Calculated properties

In3N2P (space group I-4m2); vdW-DF-cx; volume 18.5 Å3/atom
YAl2ScO6 (space group P1); DFT (PBEsol); volume 11.1 Å3/atom
Sc$_5$Ni$_4$Al (space group P4/mmm); r2SCAN meta-GGA; volume 16.4 Å3/atom
Cr$_3$Ir$_5$ (space group Cmmm); r2SCAN meta-GGA; volume 13.7 Å3/atom
La2CoGaSb (space group No. 123); DFT (PBEsol); volume 24.6 Å3/atom
KSr2O6I (space group R-3), -0.75% biaxial strain in the (11-20) plane; SevenNet-l3i5 (machine-learned potential); volume 16.1 Å3/atom
CeCu6O8Br (space group No. 225); r2SCAN meta-GGA; volume 12.5 Å3/atom
ZnO (space group Cm); SevenNet-0 (machine-learned potential); volume 12.4 Å3/atom; vs lab value: ZnO (P63mc): volume = 11.90 Å³/atom (293 K, diffraction)
Ag2HgSeI2 (space group No. 36); r2SCAN+rVV10; volume 31.8 Å3/atom
CaSc$_3$Ni$_8$ (space group R3m); r2SCAN meta-GGA; volume 13.8 Å3/atom
Ag$_5$GaAl$_2$ (space group Pbam); r2SCAN meta-GGA; volume 16.5 Å3/atom
Ba3Ta2S7 (space group Cmmm); r2SCAN+rVV10; volume 24.0 Å3/atom
MgPd6Ga5 (space group Cmmm); r2SCAN meta-GGA; volume 14.7 Å3/atom
BaSrMgH$_6$ (space group P3m1); N12; volume 12.6 Å3/atom
K$_3$Ca$_2$BiO$_6$ (space group C2/m); r2SCAN meta-GGA; volume 15.7 Å3/atom
RuRh$_2$Al$_3$ (space group P-3m1); r2SCAN meta-GGA; volume 13.2 Å3/atom
Cd6MgZnS6Se2 (space group Fmm2), +2.4% biaxial strain in the (010) plane; r2SCAN meta-GGA; volume 25.7 Å3/atom
ZrMo$_2$O$_5$ (space group Cmcm); r2SCAN meta-GGA; volume 12.8 Å3/atom
Tl$_4$Y$_3$NpTe$_8$ (space group R-3m); r2SCAN+rVV10; volume 34.5 Å3/atom
BaInSnH (space group P3m1); DFT (PBEsol); volume 25.5 Å3/atom
Zn2Cd3SSe4 (space group Imm2); DFT (PBEsol); volume 25.1 Å3/atom
BaTh2S5 (space group No. 14); r2SCAN+rVV10; volume 24.9 Å3/atom
Cu$_2$MnZrTe$_4$ (space group Fmm2); SevenNet-0 (machine-learned potential); volume 29.9 Å3/atom
w-BAs; HSE06+D3; volume 13.2 Å3/atom; vs lab value: BAs (F-43m): volume = 13.63 Å³/atom (diffraction)
PdF4 (space group I41md); DFT (PBEsol); volume 12.6 Å3/atom; vs lab value: PdF4 (Fdd2): volume = 12.57 Å³/atom (diffraction)
K$_2$CaZrS$_4$ (space group P2/m); BEEF-vdW; volume 25.5 Å3/atom
FeCo2 (space group I4/mmm); r2SCAN meta-GGA; volume 11.2 Å3/atom
ZrFe4Au (space group F-43m), -1.5% biaxial strain in the (001) plane; r2SCAN meta-GGA; volume 13.9 Å3/atom
ordered SnS$_{1.5}$Se$_{0.5}$ (space group C2/m), biaxial ε$_∥$ = +1%, (001) plane; CHGNet 0.3.0+D3(BJ) (machine-learned potential); volume 23.1 Å3/atom
ZrPd$_2$Cd (space group Fm-3m); r2SCAN meta-GGA; volume 17.6 Å3/atom
ordered Cd$_{0.75}$Zn$_{0.25}$Te$_{0.5}$Se$_{0.5}$ (space group Pm), P1 chemical order, 58% hetero-pairs; PET-OMAD-S (machine-learned potential); volume 29.5 Å3/atom
Ca4InGe3 (space group Pmm2); r2SCAN meta-GGA; volume 26.3 Å3/atom